Computed values

When Pt$_4$I$_3$Br$_5$ (space group P1) is calculated with PET-OMat-S (machine-learned potential), the formation energy is -0.34 eV/atom. When YPt4Zn2Al (space group R-3m) is calculated with r²SCAN, the states at Fermi level with spin-orbit coupling is 0.38 per eV per atom and the cohesive energy with spin-orbit coupling is 4.77 eV/atom. We ran r²SCAN on O on N's site next to interstitial H in wurtzite GaN (space group P63mc) and found that its transition level above valence band (+2/0) is 1.48 eV. When KLiPO$_3$F·H$_2$O (space group P2$_1$/c) is calculated with r²SCAN, the gap slope with pressure is 140 meV/GPa, the calculated gap slope with log volume is -4.69 eV, the calculated least direct gap slope with log volume is -4.76 eV and the hydrostatic bulk modulus is 33.4 GPa. When C12H13NO5 (space group P21) is calculated with r2SCAN+rVV10, the mean Bader basin volume (C) is 8.6 Å³, the mean Bader basin volume (H) is 6.2 Å³, the mean Bader basin volume (O) is 14.6 Å³ and the mean Bader basin volume (N) is 14.7 Å³. We ran HSE on Mn$_3$O$_4$F$_2$ (space group P2$_1$/c) and found that its sizes of the largest moments within atomic spheres (Mn) is 3.52 μB. When Zr$_4$GaSn (space group P4/mcc) is calculated with r²SCAN, the volume is 21.6 Å³/atom. We ran HSE on CrMo$_2$SiN$_2$ (space group P4mm) (remark: doubtful: it includes the strain energy of another functional's geometry) and found that its formation energy is -0.02 eV/atom. When Pd$_7$Se$_2$ (001) on top of GaAs (110) is calculated with r2SCAN+rVV10, the shortest distance across is 2.40 Å and the interface dipole is 0.27 eV. When LiCa$_2$CuN$_2$ (space group P4$_2$/mnm) is calculated with r²SCAN, the electron effective mass is 0.87 m_e. We ran GGA-PBE on CrB-type NbB and found that its volume is 11.5 Å³/atom. Experimentally, NbB (Cmcm) has a volume of 11.39 Å³/atom (diffraction). When the (100) surface of AuAsTe (space group C2/m) (22.9 Å film) is calculated with GGA-PBEsol, the work function is 4.51 eV. When $\mathrm{H_{i}}$ in Cu$_2$S (space group P4$_3$2$_1$2) is calculated with r2SCAN with HSE06 band edges, the unpaired electrons (charge +1) is 0.00, the unpaired electrons (charge 0) is 1 and the unpaired electrons (charge -1) is 0.00. When Sc$_{12}$IrIn$_3$ (space group P4/mmm) is calculated with r²SCAN, the electrons per atom (filled shells, Sc 3d) is 1.9, the band centre from the Fermi level (filled shells, Sc 3d) is -1.21 eV, the electrons per atom (filled shells, Ir 5d) is 8.0, the band centre from the Fermi level (filled shells, Ir 5d) is -2.69 eV, the electrons per atom (filled shells, In 5s) is 1.3 and the band centre from the Fermi level (filled shells, In 5s) is -5.83 eV. When Ba$_2$Mg$_2$B$_2$TeO$_{10}$ (space group Cmce) (at T = 600 K) is calculated with r²SCAN, the lattice thermal conductivity within one 100 nm grain (a) is 1.9 W/(m K), the lattice thermal conductivity within one 100 nm grain (b) is 1.5 W/(m K) and the lattice thermal conductivity within one 100 nm grain (c) is 1.4 W/(m K). When PtAu5 (space group Cmmm) (-3.6% biaxial strain in the (100) plane) is calculated with GGA-PBEsol (remark: without LO-TO splitting), the highest zone-center phonon is 180 cm-1. We ran HSE12 on Al2Ga4As3Sb3 (space group P3m1) and found that its calculated smallest direct gap is 0.774 eV. We ran PBEsol+DMFT at 600 K with a fixed double counting, paramagnetic on Nb$_6$Sn$_5$ (space group Immm) and found that its paramagnet's gap by DMFT is 0.0 eV, its mass enhancement by DMFT is 1.12, its electronic heat capacity coefficient γ by DMFT, per formula unit is 16.6 mJ/(mol K²), its instantaneous local moment by DMFT is 1.762 μB and its lasting local moment by DMFT is 0.12 μB. Experimentally, Nb6Sn5 (Immm) has a band gap of 0 eV (a metal, no gap). When Ca$_2$PaIr$_2$ (space group C2/c) is calculated with r²SCAN, the colour CIELAB (L*) is 75, the colour CIELAB (a*) is 1, the colour CIELAB (b*) is 1 and the colour CIELAB (C*) is 2. When CaIrZnIn (space group C2/m) is calculated with r²SCAN, the resistivity times mean free path along worst axis is 35.1 ×10⁻¹⁶ Ω m². We ran r²SCAN on Y2InN (space group R-3m) and found that its mean Bader charge (Y) is 1.66 e, its mean Bader charge (In) is -1.27 e and its mean Bader charge (N) is -2.04 e. We ran r²SCAN on TiNbPt$_6$ (space group P4/mmm) and found that its Neel temperature is 113 K, its mean field temperature is 142 K, its Curie Weiss temperature is 118 K and its magnon bandwidth is 285 meV. When BaTe$_3$ (space group P$\bar{4}$2$_1$m) is calculated with r2SCAN+rVV10, the rms displacement along one axis at 298 K (Ba) is 0.134 Å and the rms displacement along one axis at 298 K (Te) is 0.120 Å. We ran r²SCAN on TaMn2SiC2 (space group P63/mmc) and found that its density is 8.45 g/cm³, its energy above competing phases is 181 meV/atom, its cohesive energy is 5.94 eV/atom and its states at Fermi level is 0.24 per eV per atom. We ran HSE on Nb$_5$In (space group P4/mmm) (+3.6% biaxial strain in (001), no Poisson relaxation) and found that its lowest optical phonon at the zone centre (negative if imaginary) is 84.84 cm⁻¹. When Na$_3$LiAt$_4$ (space group Cmmm) is calculated with r2SCAN+rVV10, the volume is 34.1 Å³/atom. When MnFe11Ir4 (space group Pm-3m) (+1.6% biaxial strain in the (001) plane, other dimensions held) is calculated with r²SCAN, the mean distance to the nearest neighbour is 2.568 Å, the shortest distance from Ir to its first shell of neighbours is 2.553 Å and the longest distance from Ir to its first shell of neighbours is 2.596 Å. We ran r²SCAN on beta-RuP4 (space group P-1) and found that its density is 4.79 g/cm³, its energy above competing phases is -45 meV/atom and its cohesive energy is 4.50 eV/atom. When it is measured, the density is 4.84 g/cm³ (h (triclinic), 298 K, X-ray density). When SrGeO$_4$H$_2$ (space group I$\bar{4}$2d) is calculated with HSE, the calculated band gap is 6.17 eV. We ran r2SCAN+rVV10 on TaN (10$\bar{1}$0) (P$\bar{6}$m2) on top of Cu (100), coincidence cell 4 and found that its work of separation is 2.07 J/m², its shortest distance across is 1.95 Å and its contact potential is 0.943 eV. We ran r²SCAN on Sc$_8$FeGa$_2$ (space group C2/m) and found that its mean spins with what they induce (Fe) is 2.97 μB. We ran HISS on Ba$_2$ZnS$_3$ (space group Pnma) (under biaxial strain of +1.6% in the (001) plane) and found that its calculated band gap is 3.27 eV. In the lab, unstrained Ba2ZnS3 (Pnma) shows a band gap of 3.18 eV (powder, optical absorption spectrum).